orthorhombic Au5ZnGa (Cmcm) | r²SCAN | V/N: 17.3 Å^3/atom
rhombohedral potassium hexafluorotantalate (R-3) | TM | V/N: 23.2 Å^3/atom
tetragonal MgAg2GeO4 (I-4) | r²SCAN | V/N: 13.7 Å^3/atom
tetragonal LaPdInGa2 (I-4m2) | HSE06 | V/N: 21.1 Å^3/atom
CaMn(CO3)2 (R-3) | r2SCAN+U | V/N: 11.2 Å^3/atom
triclinic Mn5W(PO4)6 (P1) | r2SCAN+U | V/N: 12.7 Å^3/atom
Pd6Si (P4/mmm) | OFR2 | V/N: 14.8 Å^3/atom
beta-Bi5O7I | r2SCAN+rVV10 | V/N: 18.7 Å^3/atom [observed: volume = 18.93 Å³/atom (diffraction)]
Cd2Hg3S5 (R3m) | PET-MAD-S 1.6 (machine-learned potential) | V/N: 25.8 Å^3/atom
tetragonal Rb2ZrCl4Br2 (I4/m) | MACE-MPA-0 (machine-learned potential) | V/N: 35.0 Å^3/atom
tetragonal Ni7GaSi2 (I4/mmm) | r²SCAN | V/N: 11.7 Å^3/atom
monoclinic Mg5Ag5Ga2 (C2/m) | r²SCAN | V/N: 18.0 Å^3/atom